As measured, RbBaScSi3O9 (P21/c, 60 atoms per cell, diffraction) is found to have a unit cell volume of 843 Å³.
BaO (rock salt, Fm-3m, Z = 4, powder, 300 K) was studied experimentally, and its unit cell volume equals 169.7 Å³.